Computed values

Mg$_{6}$GaBi (space group Amm2)
functional: DFT-r2SCAN
average atomic basin volume of magnesium from Bader analysis: 12.0 Å^3
average atomic basin volume of gallium from Bader analysis: 38.6 Å^3
average atomic basin volume of bismuth from Bader analysis: 48.8 Å^3

ZnAl$_{2}$VO$_{6}$ (space group C2/c)
functional: r²SCAN+U shifted to the HSE06 gap
n(0): 1.89
ion-clamped dielectric constant: 3.56
n(589 nm): 1.93
birefringence Δn at long wavelengths: 0.165
birefringence at a wavelength of 589 nm: 0.195
Abbe number (ν$_{d}$): 24

SrMgO2 (space group P4/nmm)
functional: DFT-r2SCAN
computed min. direct gap: 3.985 eV

SrCuSeF (space group P4/nmm), under uniaxial strain of +2% in the [110] direction
functional: DFT-PBEsol
atomic volume: 17.7 Å3/atom
lab value: unstrained SrCuSeF (P4/nmm): volume = 18.25 Å³/atom (diffraction)

α-gold monoselenide
functional: r²SCAN + SOC
remark: The undoped crystal's own electrons and holes change the coefficient by 10 μV/K or more up to 10²¹ per cm³ at 300 K, up to 10²¹ at 600 K and up to 10²¹ at 900 K, and the second set's often at heavier doping and lower temperature too. Those values, of which some even have their sign reversed, hang on the overlap, and on giving electrons and holes the same relaxation time. r2SCAN can close a real gap. HSE06 gives these bands no gap
Seebeck coefficient along the most conductive principal axis at 600 K without doping: -11 uV/K
Seebeck coefficient along the most conductive principal axis at 900 K without doping: -20 uV/K
intrinsic Seebeck coefficient along the second most conductive axis at 300 K: -6 uV/K
intrinsic Seebeck coefficient along the second most conductive axis at 600 K: -14 uV/K
intrinsic Seebeck coefficient along the second most conductive axis at 900 K: -22 uV/K

LaSe(100)/BaS(100) stack
functional: r²SCAN+rVV10
shortest distance across the interface: 3.24 angstrom
interface dipole (ID): 0.322 eV

Cu$_{3}$VSeS$_{3}$ (space group R3m)
functional: DFT-r2SCAN
remark: signs depend on the cell's orientation
piezoelectric modulus d$_{15}$: -2.7 pC/N
piezoelectric modulus d$_{22}$: -2.3 pC/N
piezoelectric modulus d$_{31}$: -1.3 pC/N
piezoelectric modulus d$_{33}$: 2.3 pC/N

ordered SnS$_{1.2}$Se$_{0.8}$ (space group Cm), $\mathrm{Cl_{Se}}$ defect (site 3 of 4), substitution level 1/8
functional: SCAN+rVV10
remark: doubtful: it includes the strain energy of another functional's geometry
substitutional energy: -0.73 eV

BaSrTl$_{2}$I$_{6}$ (space group R3), under uniaxial strain of +4.5% in the [0001] direction
functional: DFT-PBEsol
electron effective mass m*: 0.88 m0

Cr2Te3 (space group P-31c)
functional: DFT-r2SCAN
interband imaginary permittivity ε″ at 3 eV: 10
interband imaginary permittivity ε″ at 5 eV: 6.9

LaYRh6B4 (space group Pmmm)
functional: DFT-r2SCAN
interband imaginary permittivity ε″ at 3 eV: 14
interband imaginary permittivity ε″ at 5 eV: 9.0

Mg$_{5}$Pd$_{3}$ (space group P-62m)
functional: DFT-r2SCAN
energy width ΔE of the hyperbolic window: 0.00 eV
avg. Im ε$_{inter}$ for λ from 800 to 2500 nm: 26

Hf2Fe3Co (space group R-3m)
functional: DFT-r2SCAN
volume dependence of the magnetic moment, ∂ln m/∂ln V: 1.09
bulk modulus of elasticity: 161 GPa

Sc$_{2}$Hf$_{3}$NbN$_{6}$ (space group C2/m)
functional: DFT-r2SCAN
atomic volume: 11.3 Å3/atom

AuSn$_{3}$Se$_{2}$ (01-12) surface (space group P-3m1)
functional: r²SCAN+rVV10
surface energy per unit area: 0.45 J/m^2

Y$_{2}$Pd$_{5}$Si$_{2}$ (space group P4/mmm), neutral $\mathrm{Ar_{i}}$ defect, periodic cell with 36 atoms
functional: DFT-HSE06
DOS near E$_{F}$ (about ±0.4 eV): 0.246 states/eV per atom